Crystal, Space group, System, Method, Remark, Result, experimental value
zinc monosulfide, "P6_3mc, hexagonal", -, LDA, -, calculated smallest direct gap 1.926 eV, "ZnS (cubic, F-43m): band gap = 3.68 eV (298 K)"
NaBC, "P6_3/mmc, hexagonal", "+3% biaxial strain in the (0001) plane, other dimensions held", HSE06, -, calculated smallest direct gap 1.955 eV, -
GeCN2, P63/mmc, -, r²SCAN0, -, calculated smallest direct gap 2.701 eV, -
ordered Hf0.75Zr0.25S1.25Se0.75, "P3m1, trigonal", -, evGW0@r²SCAN, -, calculated smallest direct gap 1.992 eV, -
Al2TeS4, "C2/m, monoclinic", -, r²SCAN+D4, -, calculated smallest direct gap 2.067 eV, -
ordered Mg0.5Zn0.5O, "P3m1, trigonal", -, GLLB-SC, -, calculated smallest direct gap 3.976 eV, "Mg0.5Zn0.5O (alloy, P63mc): band gap = 4.5 eV (film)"
Y2LuAlO6, "R-3, rhombohedral", "+2% biaxial strain in the (10-10) plane, other dimensions held", PBEsol, -, calculated smallest direct gap 4.131 eV, -
Ga4Al4TeSe7, P3m1, +1% uniaxial strain along [11-20], DD-RSH-CAM+SOC, -, calculated smallest direct gap 1.856 eV, -
ordered In0.75Al0.25P, "I-42m, tetragonal", -1.6% biaxial strain in the (100) plane, HISS+SOC, -, calculated smallest direct gap 2.428 eV, "In0.75Al0.25P (alloy, P63mc): band gap = 2.05 eV (nanostructure, 300 K, cathodoluminescence)"
Rb2SeCl4Br2, "I4/mmm, tetragonal", on the lattice of Rb2SCl4Br2, RS-DDH, -, calculated smallest direct gap 4.080 eV, -
silicon(IV) oxide, "I4_1/amd, tetragonal", +1% uniaxial strain along [100], SCAN+rVV10, -, calculated smallest direct gap 6.373 eV, "unstrained SiO2 (P42/mnm): optical gap = 8.75 eV (single crystal, 290 K, optical absorption threshold)"
ordered GaP0.25As0.5Sb0.25, "P-42m, tetragonal", -, r²SCAN0, -, calculated smallest direct gap 1.738 eV, -
HfSn4Se10, "P-3m1, trigonal", -0.5% biaxial strain in the (0001) plane, HSE06@PBE, -, calculated smallest direct gap 1.602 eV, -
hexagonal lanthanum sesquioxide, -, +1.5% uniaxial strain along [11-20], MS1, -, calculated smallest direct gap 4.373 eV, "La2O3 (C-form, Ia-3): optical gap = 5.6 eV (film, onset of strong absorption, UV absorption edge)"
CaGeS2O8, "R-3m, rhombohedral", -, mBJ, -, calculated smallest direct gap 5.225 eV, -
MgPbP2O8, "C2/m, monoclinic", -, B3PW91, -, calculated smallest direct gap 3.092 eV, -
elemental fluorine, "R-3m, rhombohedral", -, LDA, -, calculated smallest direct gap 1.923 eV, -
ordered Al2Ge0.5Si0.5O5, "Amm2, orthorhombic", -, PBE0+SOC, -, calculated smallest direct gap 7.157 eV, -
Ba2CdB2O6, "C2/m, monoclinic", "+3% uniaxial strain along [010], other dimensions held", evGW0@r²SCAN, -, calculated smallest direct gap 5.513 eV, -
Cu3TaS3Te, R3m, +2.25% shear strain between [0001] and [1-100], GW (G0W0@HSE06), -, calculated smallest direct gap 3.312 eV, -
barium metaniobate, "C2/m, monoclinic", "-2.4% uniaxial strain along [001], other dimensions held", HISS+SOC, -, "calculated smallest direct gap 5.967 eV; energy relative to the unstrained cell 4.428 meV/atom; uniaxial stress, positive in tension -3.990 GPa", "unstrained BaNb2O6 (C2221): band gap = 3.77 eV (powder, diffuse reflectance)"
SrSn2Te3, "Immm, orthorhombic", -, PBEsol, -, calculated smallest direct gap 0.715 eV, -
Cd2Sn2As2BiSb, "C2, monoclinic", at 0.5 GPa, HSE06, doubtful: the gap is so narrow that the bands may be crossed or inverted, calculated smallest direct gap 0.137 eV, -
SnC, P42/mnm, -, r²SCANh, -, calculated smallest direct gap 1.805 eV, -
Ca3Mg2Cu2As4, "P-3m1, trigonal", on the lattice of Sr3Mg2Cu2As4, rev-vdW-DF2, doubtful: the gap is so narrow that the bands may be crossed or inverted, calculated smallest direct gap 0.083 eV, -
RbAgC2(1 1 0) slab, "P4/mmm, tetragonal", 9.5 Å film, HISS, -, calculated smallest direct gap 3.961 eV, -
Al2SiTe, "I-42d, tetragonal", -, TM, -, calculated smallest direct gap 0.986 eV, -
AlBN2, "Pmn2_1, orthorhombic", at 16 GPa, vdW-DF3-opt1, -, calculated smallest direct gap 4.636 eV, -
Cd3SeTe2(0 1 0) slab, "Cc, monoclinic", 20.2 Å film, HSE06, -, calculated smallest direct gap 1.736 eV, -
ordered Ga0.6Al0.4As(1 0 0) slab, "I-4m2, tetragonal", 6.0 Å film, LDA, -, calculated smallest direct gap 0.688 eV, "Ga0.6Al0.4As (alloy, F-43m): band gap = 1.92 eV (film, 296 K, band-edge photoluminescence peak energy, composition by AES)"
Mg2Cd2Hg2TeS5, C2, "+3% uniaxial strain along [010], other dimensions held", HSE06, -, "calculated smallest direct gap 1.511 eV; energy relative to the unstrained cell 4.665 meV/atom; uniaxial stress, positive in tension 1.887 GPa", -
zinc metatitanate, "Cmc2_1, orthorhombic", -1.5% uniaxial strain along [010], DD-RSH-CAM, -, calculated smallest direct gap 5.397 eV, unstrained ZnTiO3 (R-3): band gap = 3.06 eV